Calculated properties

Q: What does r2SCAN+U give for monoclinic LiMn(SO$_4$)(OH) (space group P2$_1$/c, no. 14) (temperature: 300 K)?
A: The cubic force at classical thermal amplitudes (% of harmonic) is 16.

Task: estimate the mBEEF result for tetragonal RuIn$_3$ (space group P4$_2$/mnm, no. 136) (remark: doubtful: it includes the strain energy of another functional's geometry).
Answer: ΔE$_f$ -0.2 eV/atom

Task: estimate the r2SCAN result for hexagonal CrMn$_6$P$_4$ (space group P-6m2, no. 187).
Answer: interband imaginary permittivity ε″ at 0.5 eV 40, interband imaginary permittivity ε″ at 0.75 eV 36, interband imaginary permittivity ε″ at 1 eV 33, interband imaginary permittivity ε″ at 1.25 eV 31, interband imaginary permittivity ε″ at 1.5 eV 23 and interband imaginary permittivity ε″ at 2 eV 20

Q: What does rev-vdW-DF2 give for tetragonal SiBr$_4$ (space group I-42m, no. 121) (remark: without LO-TO splitting)?
A: The highest-frequency Γ mode without LO–TO splitting is 450 cm-1.

Q: What does SG4 give for orthorhombic ordered LaTa$_{0.5}$Nb$_{1.5}$Ru$_2$ (space group C222, no. 21)?
A: The V/N is 20 Å³/atom.

Task: estimate the r2SCAN+rVV10 result for rhombohedral K$_3$Er$_3$NpS$_8$ (space group R-3m, no. 166).
Answer: V/N 27 Å³/atom

Task: estimate the r2SCAN result for tetragonal La$_5$Si$_2$Te (space group I4/mcm, no. 140).
Answer: closest Si–Si contact distance 2.71 Å, NN La–Si separation 3.12 Å and NN La–Te separation 3.43 Å

Q: What does r2SCAN+rVV10 give for monoclinic Sr$_3$Pd$_4$Bi$_2$ (space group C2/m, no. 12)?
A: The closest Pd–Pd contact distance is 2.71 Å, the NN Pd–Bi separation is 2.77 Å and the NN Sr–Pd separation is 3.01 Å.

Q: What does HSE06 + spin-orbit coupling give for free holes in orthorhombic Rb$_2$PtAs$_2$ (space group Cmcm, no. 63)?
A: The maximum S²σ/τ at 300 K is 26 ×10¹⁰ W/(m K² s), the maximum S²σ/τ at 600 K is 34 ×10¹⁰ W/(m K² s) and the maximum S²σ/τ at 900 K is 38 ×10¹⁰ W/(m K² s).

Q: What does r2SCAN give for CuNpF6 (space group I4/m)?
A: The calculated min. direct gap is 0.81 eV and the calculated SOC-corrected band gap is 0.51 eV.

Task: estimate the r2SCAN result for cubic Pd$_3$Pb (space group Pm-3m, no. 221).
Answer: V/N 17 Å³/atom
As measured, it has a volume of 16.16 Å³/atom (diffraction).

Task: estimate the r2SCAN result for hexagonal MgAuZn (space group P6$_3$/mmc, no. 194).
Answer: K$_0$ 90 GPa

Q: What does r2SCAN+rVV10 give for amorphous Si$_{0.901}$C$_{0.099}$:H (19 at.% H, 1.978 g/cc) (remark: a learned potential made the glass)?
A: The Young's modulus of elasticity is 81.429 GPa, the average coordination number is 3.950, the avg. bond length is 2.317 Å, the energy of formation is 0.214 eV/atom and the pressure P is -1.305 GPa.

Q: What does r2SCAN+rVV10 give for monoclinic C$_{18}$H$_{19}$BrO$_2$ (space group P2$_1$, no. 4)?
A: The calculated min. direct gap is 2.86 eV.

Task: estimate the r2SCAN+U result for orthorhombic CaFe$_2$(PO$_4$)$_2$(OH) (space group Pbam, no. 55).
Answer: calculated energy band gap 0.7 eV

Task: estimate the r2SCAN result for Ta4FeRu3 (space group I4/mmm).
Answer: density ρ 14.5 g cm⁻³

Task: estimate the r2SCAN result for tetragonal Li$_2$AgSn$_2$ (space group I4$_1$/amd, no. 141).
Answer: NN Li–Ag separation 2.74 Å and NN Ag–Sn separation 2.78 Å

Task: estimate the HSE06 + spin-orbit coupling result for free holes in rhombohedral Li$_7$NbO$_6$ (space group R3, no. 146).
Answer: 300 K Seebeck coefficient when doped to 1e+18 carriers per cubic centimeter 596 uV/K, 300 K Seebeck coefficient when doped to 1e+19 carriers per cubic centimeter 399 uV/K, 300 K Seebeck coefficient when doped to 1e+20 carriers per cubic centimeter 211 uV/K and 300 K Seebeck coefficient when doped to 1e+21 carriers per cubic centimeter 91 uV/K

Q: What does HSE06 give for monoclinic NaGe (space group C2/c, no. 15)?
A: The calculated energy band gap is 1.1 eV.

Task: estimate the r2SCAN result for trigonal Mg$_2$Pd (space group P-3m1, no. 164).
Answer: calculated energy band gap 0.0 eV

Q: What does r2SCAN+rVV10 shifted to the HSE06 gap give for triclinic C$_{11}$H$_9$AuCl$_3$N (space group P-1, no. 2)?
A: The refractive index at 589 nm in a direction 57° from the b axis is 1.84, the refractive index at 589 nm nearly normal to the bc plane is 2.08 and the refractive index (589 nm, 33° from c) is 2.11.

Q: What does HSE06 give for a $\mathrm{Mg_{Mo}}$ center in double perovskite Sr$_2$MgMoO$_6$ (space group I4/m, no. 87)?
A: The (-1/+1) thermodynamic transition level above the valence band edge is 1.25 eV, the (-1/+1) thermodynamic transition level below the conduction band edge is 2.29 eV, the (-3/-1) thermodynamic transition level above the valence band edge is 1.53 eV, the (-3/-1) thermodynamic transition level below the conduction band edge is 2.01 eV, the (-4/-3) thermodynamic transition level above the valence band edge is 2.03 eV and the (-4/-3) thermodynamic transition level below the conduction band edge is 1.51 eV.

Q: What does r2SCAN give for the XPS Sn 3d signal of hexagonal BaGaSn (space group P6$_3$/mmc, no. 194) (reference: white tin, in space group 141)?
A: The BE relative to E$_F$ is 484.71 eV, the core-level shift is -0.19 eV, the core-level shift in the initial-state approximation is -0.32 eV and the final-state contribution to the core-level shift is 0.13 eV.

Q: What does r2SCAN give for Sr6N3Br2Cl (space group P-3m1)?
A: The ΔE$_f$ is -1.6 eV/atom.